When orthorhombic MnCoP in Pnma is calculated with PBE, the maximum local moment m_max is 2.64 μ_B, the magnetisation μ_0M is 1.03 T, the abs((N_↑ − N_↓)/(N_↑ + N_↓)) at E_F is 11 % and the energy by which FM order is favored over the best competing order is 123 meV per magnetic atom. Experimentally, it has a net moment of 1.01 μB/atom (from the magnetisation).
When monoclinic Sr2Cr(BO3)2 in C2/m is calculated with r2SCAN+rVV10, the calculated density is 4.54 g/cm^3, the decomposition energy ΔE_d (compound minus competing phases) is 100 meV atom⁻¹ and the E_coh per atom is 6.20 eV per atom.
We ran PBEsol on TaNbSi in P3m1 and found that its calculated bandgap is 0.00 eV.
We ran GW (G0W0 from PBE) on cooperite (platinous sulfide) (+1.5% [001] uniaxial strain) and found that its calculated bandgap is 0.99 eV. Experiment gives unstrained PtS (P42/mmc) a band gap of 0.64 eV (thermal gap).
We ran HSE06, on the structure from r2SCAN, of the electrons alone, at long wavelengths on cubic Cs2SbF7 in Fm-3m and found that its refractive index from the HSE06 hybrid functional is 1.484 and its birefringence at the HSE06 level is 0.000.
We ran PBE on PbI2 in I41/amd and found that its calculated density is 5.14 g/cm^3, its decomposition energy ΔE_d (compound minus competing phases) is 51 meV atom⁻¹ and its E_coh per atom is 2.48 eV per atom. Experimentally, PbI2 (2H, P-3m1) has a density of 6.16 g/cm³. Experimentally, PbI2 (P-3m1) has a cohesive energy of 2.02 eV per atom (heats of formation).
When VN on 2.1 nm HfO2 and 0.7 nm SiO2, cap plane with 2 Al and 1 Zr, oxygen plane with 3 vacant, contact plane with 4 vacant, second plane with 1 O is calculated with PBE, the gate-source threshold voltage is 0.435 V, the log₁₀ J_g is -5.98 A/cm², the channel charge density is 3.62 10¹²/cm², the effective work function (EWF) is 4.64 eV and the ideal work of adhesion is 6.03 J m-2.
When monoclinic tin(II) tungstate in Cc is calculated with DD-r2SCANH with spin-orbit coupling, the energy by which the lowest direct gap exceeds the band gap with the DD-r2SCANH functional is 0.07 eV.
When tetragonal Zr5OsC3 in P4/nmm is calculated with r2SCAN, the calculated density is 8.17 g/cm^3, the decomposition energy ΔE_d (compound minus competing phases) is 45 meV atom⁻¹, the E_coh per atom is 7.42 eV per atom and the Fermi-level density of states is 0.37 per eV per atom.
We ran PET-OMAD-S+D3(BJ) (machine-learned potential) on a freestanding sheet of rhombohedral dibismuth tritelluride in R-3m (layer count 3) and found that its energy of cleavage is 0.71 J m-2.
We ran PBEsol on cubic LaRhBi in F-43m and found that its ω_ln is 7.7 meV, its clean-limit London penetration depth is 96 nm, its clean-limit coherence length is 6 nm, its superconducting gap variation over the Fermi surface is 15 % and its product λ⟨ω²⟩ of EPC constant and mean square phonon frequency is 156 meV².
We ran PBEsol on α-Ti in P63/mmc (-1.2% biaxial strain in the (0001) plane) and found that its minimum optical phonon frequency ω_min at the Γ point (imaginary modes negative) is 123.6 cm-1, its phonon-limited basal-plane resistivity at room temperature is 46.58 μΩ cm, its phonon contribution to the c-axis resistivity at room temperature is 42.13 μΩ cm, its dimensionless electron–phonon coupling λ_el-ph is 0.544 and its conduction-electron mean free path at room temperature is 2.886 nm. In the lab, unstrained Ti (P63/mmc) shows an electron–phonon coupling constant of 0.38 (empirical, from tunnelling, Tc and specific heat). In the lab, unstrained Ti (hcp (α), P63/mmc) shows a resistivity of 46.9 μΩ cm (single crystal, in the basal plane, 300 K). In the lab, unstrained Ti (hexagonal, P63/mmc) shows a resistivity of 48 μΩ cm (single crystal, along c, 298 K).
We ran Boltzmann equation in PET-MAD, on a structure that the potential relaxed and DFT didn't on orthorhombic IrSbSe in Pmn21 (temperature: 300) and found that its Tr(κ_L)/3 at room temperature (BTE, ML interatomic potential) is 23.54 W/m·K, its largest principal value of the lattice thermal conductivity tensor at room temperature (machine learning interatomic potential, phonon BTE) is 27.81 W/m·K, its κ_L along the lowest-κ direction at room temperature (MLIP, BTE) is 20.79 W/m·K, its κ_L,max/κ_L,min at room temperature (MLIP, BTE) is 1.34, its directionally averaged lattice thermal conductivity κ_L of the isotopically pure crystal at room temperature from the phonon BTE with an ML potential is 24.12 W/m·K and its mean frequency-normalised phonon linewidth at room temperature from MLIP-based Boltzmann transport is 0.2 %.
When rhombohedral InGaO3 in R3m is calculated with r2SCAN, the r2SCAN-calculated ε_inf is 4.13.
When orthorhombic gallium sesquiselenide in C222 is calculated with HSE06, the atomic volume is 24.9 Å^3/atom. Measurements on Ga2Se3 (Cc) find a volume of 24.56 Å³/atom (diffraction).
When ScIrAs in P-62m is calculated with r2SCAN, the E_f is -1.07 eV per atom.
We ran r2SCAN+rVV10 on NpO2F2 in R-3m and found that its calculated density is 6.74 g/cm^3, its decomposition energy ΔE_d (compound minus competing phases) is 11 meV atom⁻¹ and its E_coh per atom is 5.72 eV per atom. In the lab, it shows a density of 6.4 g/cm³ (hexagonal).
When the (110) surface plane of tetragonal ordered Sr0.5Ca0.5 in P4/mmm (t_film = 17.3 Å) is calculated with PBEsol, the vacuum work function is 1.24 eV.
We ran PBEsol on rock-salt sodium bromide and found that its bulk modulus B_0 is 22 GPa. Measurements on NaBr (Fm-3m) find a bulk modulus of 19.9 GPa (NaCl structure, 298 K, adiabatic).
We ran r2SCAN on rhombohedral ordered Sc0.5Al0.5N in R-3m and found that its atomic volume is 9.9 Å^3/atom.
We ran r2SCAN+rVV10 with independent particles and HSE06's gap, at 589 nm on tetragonal barium trisulfide in P-421m and found that its birefringence Δn at 589 nm for a photon energy below the direct gap is 0.181 and its sub-direct-gap refractive index n(589 nm) is 2.53.
When monoclinic FrSb3F10 in C2/m is calculated with r2SCAN+rVV10, the Sb s character of the valence band edge is 42 %.
We ran PBEsol on the (010) surface of GaAl2Sb3 in Imm2 (19.6 Å film) and found that its calculated bandgap is 0.58 eV.
When tetragonal GdB9 in P4/mmm is calculated with r2SCAN, the magnetic moment is 0.70 Bohr magnetons per atom.
When gamma′-TaCo3 (+2% [001] uniaxial strain) is calculated with PET-OMat-S (machine-learned potential), the energy relative to the unstrained structure is 2.877 meV atom⁻¹ and the axial stress under uniaxial loading (tensile positive) is 3.872 GPa.
When cubic BaMg2F6 in Fm-3m is calculated with HSE06, the calculated bandgap is 9.59 eV.
We ran r2SCAN on NaCuFe4O8 in R3m and found that its calculated density is 4.77 g/cm^3, its decomposition energy ΔE_d (compound minus competing phases) is 104 meV atom⁻¹ and its E_coh per atom is 4.74 eV per atom.
We ran r2SCAN on Mg2WRe2O12 in C2/c and found that its static k value is 4.5.
When tetragonal sodium lithium sulfate in I-4 is calculated with r2SCAN, the magnetic moment is 0.00 Bohr magnetons per atom.
When Li2NiNCl in P4/mmm is calculated with r2SCAN, the calculated density is 2.96 g/cm^3, the decomposition energy ΔE_d (compound minus competing phases) is 217 meV atom⁻¹ and the E_coh per atom is 3.57 eV per atom.
When Li7Hg in Fm-3m is calculated with r2SCAN, the atomic volume is 18.4 Å^3/atom.
When hexagonal YPt3 in P63/mmc is calculated with r2SCAN, the E_f is -1.03 eV per atom. When YPt3 (Pm-3m) is measured, the formation enthalpy is -348 kJ/mol (by direct synthesis calorimetry).